r2SCAN gives Fe3CoRh4 [Im-3m] a largest atomic moment of 3.43 μB, a magnetisation of 1.79 T, a size of the spin polarisation at Fermi level of 73 % and a lead of parallel spins over the best other order of 63 meV per magnetic atom. PBE predicts that Mn₃Pt₂ [I4/mmm, #139] has a largest atomic moment of 3.61 μB, a magnetisation of 0.00 T, a size of the spin polarisation at Fermi level of 0.0 % and a lead of parallel spins over the best other order of -279 meV per magnetic atom. r2SCAN gives Mn₂RuBe [F4̄3m, #216] a largest atomic moment of 3.35 μB, a magnetisation of 0.01 T, a size of the spin polarisation at Fermi level of 85 % and a lead of parallel spins over the best other order of -283.7 meV per magnetic atom. PBE predicts that Na₃Ca₂Ir₃O₁₂ [P6̄2m, #189] has a largest atomic moment of 0.47 μB, a magnetisation of 0.06 T, a size of the spin polarisation at Fermi level of 28 % and a lead of parallel spins over the best other order of -0.9 meV per magnetic atom. r2SCAN+rVV10 gives NbBr3 [P63/mcm] a largest atomic moment of 1.00 μB and a magnetisation of 0.00 T. r2SCAN+rVV10 predicts that Mn2O3 [R-3] has a largest atomic moment of 3.89 μB, a magnetisation of 0.00 T and a lead of parallel spins over the best other order of -86 meV per magnetic atom. Experimentally, Mn2O3 (Pbca) has an ordered moment of 3.3 μB (for Mn, 2 K, neutron powder diffraction). r2SCAN+rVV10 predicts that Mn₄SnTe₂ [I4/mmm, #139] has a largest atomic moment of 4.20 μB, a magnetisation of 0.00 T and a lead of parallel spins over the best other order of -287.8 meV per magnetic atom. r2SCAN gives CeMg₈Zn [C2/m, #12] (remark: the magnetic order is undecided) a largest atomic moment of 0.76 μB, a magnetisation of 0.05 T and a size of the spin polarisation at Fermi level of 19 %.